## tetragonal N2Ti2VW (P4mm)
PBEsol+DMFT results
electronic heat capacity coefficient γ: 14.166 mJ/(mol K²)

## orthorhombic CuHfSe3Tl (Cmcm)
r2SCAN results
isochoric heat capacity (50 K): 72.0 J/(mol K)
isochoric heat capacity (100 K): 115.8 J/(mol K)
isochoric heat capacity (200 K): 139.2 J/(mol K)
isochoric heat capacity (298 K): 144.6 J/(mol K)
isochoric heat capacity (600 K): 148.2 J/(mol K)
isochoric heat capacity (1000 K): 149.4 J/(mol K)

## Cs4PaO2(CO3)3 (C2/c)
r2SCAN results
isochoric heat capacity (50 K): 146 J/(mol K)
isochoric heat capacity (100 K): 236 J/(mol K)
isochoric heat capacity (200 K): 300 J/(mol K)
isochoric heat capacity (298 K): 340 J/(mol K)
isochoric heat capacity (600 K): 412 J/(mol K)
isochoric heat capacity (1000 K): 446 J/(mol K)

## orthorhombic CoCr (Pnma), under an applied pressure of 20 GPa
PBEsol+DMFT results
electronic heat capacity coefficient γ: 5.826 mJ/(mol K²)

## tetragonal Ba4O5Sr (I4/m)
r2SCAN results
vibrational entropy (50 K): 42 J/(mol K)
vibrational entropy (100 K): 125 J/(mol K)
vibrational entropy (200 K): 257 J/(mol K)
vibrational entropy (298 K): 347 J/(mol K)
vibrational entropy (600 K): 515 J/(mol K)
vibrational entropy (1000 K): 641 J/(mol K)

## cubic AsMgNi (F-43m), lattice fixed to that of NiZnAs
PBEsol+DMFT results
electronic heat capacity coefficient γ: 4.068 mJ/(mol K²)

## tetragonal Mg3O4Zn (P4/mmm)
r2SCAN results
isochoric heat capacity (50 K): 8.0 J/(mol K)
isochoric heat capacity (100 K): 43.2 J/(mol K)
isochoric heat capacity (200 K): 116.0 J/(mol K)
isochoric heat capacity (298 K): 152.8 J/(mol K)
isochoric heat capacity (600 K): 185.6 J/(mol K)
isochoric heat capacity (1000 K): 194.4 J/(mol K)

## NbV5Mo6 (Immm)
r2SCAN results
energy above hull: 19 meV/atom
cohesive energy: 5.41 eV/atom
states at Fermi level: 0.62 per eV per atom
unenhanced Sommerfeld coefficient: 17.6 mJ/(mol K²)
density: 8.70 g/cm³

## tetragonal FeHfNiSi2 (I-4m2)
PBEsol+DMFT results
electronic heat capacity coefficient γ: 10.410 mJ/(mol K²)

## tetragonal InIr2SnSr (P4/nmm)
r2SCAN results
energy above hull: 0.0 meV/atom
cohesive energy: 4.82 eV/atom
states at Fermi level: 0.39 per eV per atom
unenhanced Sommerfeld coefficient: 4.55 mJ/(mol K²)
density: 10.56 g/cm³
formation energy with spin-orbit coupling: -0.461 eV/atom

## TlGaSe2 (I4/mcm), temperature: 300
PET-OMAD, anharmonic (SCPH), at 300 K, on a structure that the potential relaxed and DFT didn't results
volume at 300 K by SCPH in a learned potential: 25.99 Å³ per atom
vibrational entropy at 300 K by SCPH in a learned potential: 184.0 J/(mol K)
lab value: volume 26.01 Å³/atom (diffraction)

## tetragonal ScY4Zn (P4/mmm)
r2SCAN results
energy above hull: 63 meV/atom
cohesive energy: 3.74 eV/atom
states at Fermi level: 0.98 per eV per atom
unenhanced Sommerfeld coefficient: 13.92 mJ/(mol K²)
density: 4.53 g/cm³

## orthorhombic Al2SnTa5 (Fmmm)
r2SCAN results
energy above hull: 31 meV/atom
cohesive energy: 6.49 eV/atom
states at Fermi level: 0.65 per eV per atom
unenhanced Sommerfeld coefficient: 12.24 mJ/(mol K²)
density: 12.72 g/cm³
formation energy with spin-orbit coupling: -0.223 eV/atom

## Mg(BF4)F (C2/c)
a learned potential, quasi-harmonic to first order, at constant pressure, without any electrons' part, on a structure that the potential relaxed and DFT didn't results
heat capacity at constant pressure at 300 K by a learned potential: 123.9 J/(mol K)

## tetragonal SnTe4Y5 (I4/m)
r2SCAN+rVV10 results
energy above hull: 4 meV/atom
cohesive energy: 5.00 eV/atom
states at Fermi level: 0.44 per eV per atom
unenhanced Sommerfeld coefficient: 10.4 mJ/(mol K²)
density: 6.10 g/cm³
formation energy with spin-orbit coupling: -1.477 eV/atom

## orthorhombic Al4O7Sn (Pmn21)
r2SCAN results
isochoric heat capacity (50 K): 30 J/(mol K)
isochoric heat capacity (100 K): 77 J/(mol K)
isochoric heat capacity (200 K): 151 J/(mol K)
isochoric heat capacity (298 K): 200 J/(mol K)
isochoric heat capacity (600 K): 265 J/(mol K)
isochoric heat capacity (1000 K): 286 J/(mol K)

## monoclinic Ga2Sr3Zn2 (C2/m)
r2SCAN results
energy above hull: 40 meV/atom
cohesive energy: 2.35 eV/atom
states at Fermi level: 0.65 per eV per atom
unenhanced Sommerfeld coefficient: 10.71 mJ/(mol K²)
density: 4.36 g/cm³

## tetragonal AlCa2La (P4mm)
r2SCAN results
energy above hull: 99 meV/atom
cohesive energy: 3.07 eV/atom
states at Fermi level: 0.51 per eV per atom
unenhanced Sommerfeld coefficient: 4.80 mJ/(mol K²)
density: 2.95 g/cm³

## hexagonal GaYZn (P-6m2)
r2SCAN results
energy above hull: 39 meV/atom
cohesive energy: 3.45 eV/atom
states at Fermi level: 0.56 per eV per atom
unenhanced Sommerfeld coefficient: 3.99 mJ/(mol K²)
density: 6.18 g/cm³

## hexagonal Fe6Ge6Mn (P6/mmm)
r2SCAN results
energy above hull: 37 meV/atom
cohesive energy: 4.23 eV/atom
states at Fermi level: 0.40 per eV per atom
unenhanced Sommerfeld coefficient: 12.2 mJ/(mol K²)
density: 7.76 g/cm³

## antiperovskite MgCo3C (Pm-3m)
r2SCAN results
energy above hull: 53 meV/atom
cohesive energy: 4.65 eV/atom
states at Fermi level: 0.38 per eV per atom
unenhanced Sommerfeld coefficient: 4.50 mJ/(mol K²)
density: 6.62 g/cm³

## LaMn4B4 (P2/c)
r2SCAN results
energy above hull: 83 meV/atom
cohesive energy: 4.96 eV/atom
states at Fermi level: 0.48 per eV per atom
unenhanced Sommerfeld coefficient: 10.26 mJ/(mol K²)
density: 6.31 g/cm³

## tetragonal AgInTe2 (P-4m2)
PET-OMAD-S (machine-learned potential) results
lowest optical phonon at the zone centre (negative if imaginary): 34.53 cm⁻¹
mean linear thermal expansion coefficient at 300 K: 11.87 10⁻⁶/K
mean Grüneisen parameter at 300 K: 1.168
heat capacity at constant pressure at 300 K: 98.52 J/(mol K)
entropy at 298.15 K: 189.12 J/(mol K)
lab value: AgInTe2 (chalcopyrite, I-42d): linear thermal expansion coefficient 4.3 10⁻⁶/K (polycrystal)

## orthorhombic Be2Ni (Fddd)
r2SCAN, harmonic, at constant volume results
harmonic heat capacity at 298 K by r2SCAN: 54.9 J/(mol K)

## tetragonal Hf3Mn4Ta (P4/mmm), (110)-oriented surface, 6.6-Å-thick slab
PBEsol+DMFT results
electronic heat capacity coefficient γ: 85.84 mJ/(mol K²)

## cubic Fe2InTi (Fm-3m)
PBEsol+DMFT results
electronic heat capacity coefficient γ: 26.408 mJ/(mol K²)

## orthorhombic Al6Cu2Ni (Immm)
r2SCAN results
energy above hull: 23 meV/atom
cohesive energy: 4.08 eV/atom
states at Fermi level: 0.33 per eV per atom
unenhanced Sommerfeld coefficient: 6.93 mJ/(mol K²)
density: 4.14 g/cm³

## hexagonal Fe3SiW2 (P63/mmc)
PBEsol+DMFT results
electronic heat capacity coefficient γ: 50.058 mJ/(mol K²)

## tetragonal CuGa2Li4Ni (P-4m2)
r2SCAN results
energy above hull: 10 meV/atom
cohesive energy: 2.82 eV/atom
states at Fermi level: 0.35 per eV per atom
unenhanced Sommerfeld coefficient: 6.64 mJ/(mol K²)
density: 4.69 g/cm³

## tetragonal CoNi4Rh4 (I4/mmm), (100)-oriented surface, 7.6-Å-thick slab
PBEsol+DMFT results
electronic heat capacity coefficient γ: 99.09 mJ/(mol K²)

## orthorhombic InNSr (Cmcm)
PET-MAD, harmonic, on a structure that the potential relaxed and DFT didn't results
ratio of the lowest phonon gap's upper edge to its lower (1 if there is no gap) by a learned potential: 1.35
zero-point energy by a learned potential: 39.9 meV per atom
vibrational entropy at 298 K by a learned potential: 90.9 J/(mol K)

## Pd4PtAgAu2 (P4/mmm)
r2SCAN results
energy above hull: 28 meV/atom
cohesive energy: 4.04 eV/atom
states at Fermi level: 0.82 per eV per atom
unenhanced Sommerfeld coefficient: 15.52 mJ/(mol K²)
density: 14.71 g/cm³
formation energy with spin-orbit coupling: -0.070 eV/atom